{"formula": "MgWO₄ (magnesium tungsten oxide)", "sg": "P-1", "experiment": "MgWO4 (wolframite, P2/c): band gap 4.06 eV (direct, optical absorption)", "xc": "HSE06", "calculated least direct gap [eV]": 5.02}
{"formula": "CuLi₄NaN₂", "sg": "P6/mmm", "xc": "HSE06", "calculated least direct gap [eV]": 0.74, "density [g/cm³]": 2.48, "energy above competing phases [meV/atom]": 61}
{"formula": "Mg3Nb6O11", "sg": "P-3m1", "xc": "r2SCAN", "calculated least direct gap [eV]": 1.00}
{"formula": "Al₂BAs₃", "sg": "Cc", "xc": "HSEsol", "calculated least direct gap [eV]": 1.90, "density [g/cm³]": 4.20}
{"formula": "SnSr₂Se₄", "sg": "Ama2", "xc": "HSE06", "calculated least direct gap [eV]": 2.90}
{"formula": "LiKTe", "sg": "P4/nmm", "xc": "HSE06", "calculated least direct gap [eV]": 3.28, "calculated band gap with spin-orbit coupling [eV]": 3.01}
{"formula": "BaNb₂O₆ (barium metaniobate)", "sg": "P6₃/mcm", "experiment": "BaNb2O6 (C2221): band gap 3.84 eV (powder, diffuse reflectance)", "xc": "HSE06", "calculated least direct gap [eV]": 5.26}
{"formula": "TcCrFeMnO₆", "sg": "R3", "xc": "r²SCAN+U", "calculated least direct gap [eV]": 1.51}
{"formula": "Be₂MgP₂", "sg": "P-3m1", "xc": "LAK", "calculated least direct gap [eV]": 3.40}
{"formula": "MoBe₂ZnN₄", "sg": "I-4", "xc": "HSE06", "calculated least direct gap [eV]": 3.28}
{"formula": "CsKP2S6", "sg": "C2", "xc": "HSE06", "calculated least direct gap [eV]": 3.75}
{"formula": "CrCaLi₂O₄", "sg": "I-42m", "xc": "r2SCAN", "calculated least direct gap [eV]": 2.24}
{"formula": "AgHS", "sg": "P41", "xc": "r²SCANh", "calculated least direct gap [eV]": 2.86, "density [g/cm³]": 4.17, "energy above competing phases [meV/atom]": -1}
{"formula": "CuPt-ordered In₀.₅Al₀.₅P", "sg": "R3m", "experiment": "In0.5Al0.5P (alloy, F-43m): smallest direct gap 2.69 eV (film, 5 K)", "xc": "HSEsol", "calculated least direct gap [eV]": 2.47, "density [g/cm³]": 3.75, "energy above competing phases [meV/atom]": 26}
{"formula": "RbY(CO3)2", "sg": "R-3m", "xc": "r2SCAN", "calculated least direct gap [eV]": 4.50}
{"formula": "TaLi₂CsS₄", "sg": "I-42m", "xc": "HSE06", "calculated least direct gap [eV]": 3.49}